RbTeF$_{5}$ (I4mm) was studied in PBE0, where its average volume per atom equals 30.2 Å³/atom. As measured, RbTeF5 (Pnma) has a volume of 18.03 Å³/atom (diffraction). Y$_{3}$Bi$_{5}$Se$_{12}$ (Cm) was studied in r2SCAN+rVV10, where its average volume per atom equals 29.0 Å³/atom. Within r2SCAN, KLi$_{2}$AlF$_{6}$ (Cmcm) is found to have a calculated density of 2.43 g/cc, an energy relative to competing phases of 27 meV atom⁻¹ and an energy of cohesion of 4.74 eV/atom. Within r2SCAN, Sc2Os6C (Fm-3m) (wavelength: 633, thickness: 10) is found to have a C*$_{ab}$ of 12, a fraction of incident solar radiation absorbed by a flat surface of 36 %, a T$_{vis}$ (daylight, 10 nm thick film) of 33 %, a width of the hyperbolic energy window of 0.00 eV, a polarization-dependent reflectance difference (633 nm) of 0 points and a volume-normalized absorption cross-section of a small spherical particle in water, averaged over λ = 400–700 nm of 12.2 μm² per μm³. Within r2SCAN, Sc$_{4}$NiPt (I422) is found to have a net spin moment of 0.31 μB per atom. Within r2SCAN+rVV10, Na$_{2}$InPb (Pmmm) is found to have a lowest principal plasma energy of 5.62 eV, a fraction of incident solar radiation absorbed by a flat surface of 18 %, a quasi-static Q$_{LSPR}$ (−ε$_{1}$/ε$_{2}$) at 633 nm of 6.04, a reflectivity at 633 nm of 65 %, a T$_{vis}$ (daylight, 10 nm thick film) of 62 % and a polarization-dependent reflectance difference (633 nm) of 89 points. Within r2SCAN+rVV10, LiBH4 (Cc) is found to have a calculated band gap E$_{g}$ of 6.90 eV. Within r2SCAN, Mg3Au2Sn3 (Imm2) is found to have a fraction of incident solar radiation absorbed by a flat surface of 32 %, a quasi-static Q$_{LSPR}$ (−ε$_{1}$/ε$_{2}$) at 633 nm of 1.34, a reflectivity at 633 nm of 68 %, a T$_{vis}$ (daylight, 10 nm thick film) of 58 %, a polarization-dependent reflectance difference (633 nm) of 8 points and a color coordinate difference a* − b* of 36. Within PBE, Ni3Cu3Sn2 (Pm) is found to have an average volume per atom of 13.7 Å³/atom. cubic CsCdCl3 (Pm-3m) was studied in PBEsol (remark: without LO-TO splitting), where its highest phonon wavenumber at q = 0 (without LO–TO splitting) equals 234 cm-1. TlTaSBr$_{4}$ (C2) was studied in HSE06, where its calculated minimum direct energy gap equals 2.92 eV. GeSi$_{2}$O$_{6}$ (I$\bar{4}$2d) was studied in r2SCAN, where its E$_{form}$ equals -2.57 eV/atom. Within r2SCAN, ZnSnP2 (R3m) is found to have a calculated density of 4.51 g/cc, an energy relative to competing phases of 57 meV atom⁻¹ and an energy of cohesion of 3.09 eV/atom. Measurements on ZnSnP2 (chalcopyrite, I-42d) find a density of 4.53 g/cm³ (from lattice constants). CuNbBr$_{3}$Cl$_{3}$ (R3) was studied in r2SCAN+D4, where its E$_{form}$ equals -1.07 eV/atom. ScCl$_{2}$F (Immm) was studied in r2SCAN+rVV10 with independent particles and HSE06's gap, where absorption reaches 1 per μm (remark: by direct transitions alone, 0.23 eV above the indirect gap), where its absorption onset (α = 1 μm⁻¹) equals 5.24 eV. ordered Mg$_{0.75}$Zn$_{0.25}$O (I4/mmm) (+3.6% biaxial strain in the (001) plane) was studied in PBEsol, where its calculated lowest direct bandgap equals 3.306 eV. zincblende cadmium telluride (+1.5% uniaxial strain along [001]) was studied in Stillinger-Weber (force field), where its strain energy equals 0.778 meV atom⁻¹ and its uniaxial stress (tension positive) equals 0.486 GPa. Within r2SCAN+rVV10 fit to orders, Monte Carlo, CoCO2Br2 (I-42d) (transition: Néel) is found to have a Néel temperature T$_{N}$ from a fit to the energies of magnetic orderings of 134 K. C-doped GaAs–40% AlAs (doping level 10^16.1 cm⁻³) annealed at 400 °C after growth at 500 °C in 10^−1 bar of hydrogen at anion share 0.2 was studied in r2SCAN (remark: an upper limit), where its log10 of the compensating charge density in e/cm³ equals 12. Zr$_{2}$Te$_{3}$Cl$_{4}$ (Cm) was studied in r2SCAN+rVV10, where its calculated density equals 4.62 g/cc, its energy relative to competing phases equals 29 meV atom⁻¹ and its energy of cohesion equals 4.29 eV/atom. ilmenite cadmium metastannate was studied in PBEsol, where its lowest ω$_{opt}$(Γ) (< 0 if imaginary) equals 104.1 cm-1, its average lattice thermal conductivity at 300 K equals 7.462 W/(m K), its κ$_{L}$ (⊥ c, 300 K) equals 8.233 W/(m K), its lattice contribution to the c-axis thermal conductivity at 300 K equals 5.919 W/(m K) and its isotropic average of the lattice thermal conductivity tensor at 300 K in the absence of isotopic disorder equals 7.561 W/(m K). monoclinic HfO2 (P21/c) was studied in HSE03, where its calculated lowest direct bandgap equals 5.363 eV. In experiments on it, the smallest direct gap is 5.61 eV (monoclinic, powder, 300 K, diffuse reflectance). Hg$_{2}$P$_{3}$Cl (C2/c) was studied in r2SCAN+rVV10, where its E$_{form}$ equals -0.31 eV/atom. RbBrCl4 (I4/mcm) was studied in r2SCAN+rVV10, where its calculated band gap E$_{g}$ equals 2.40 eV.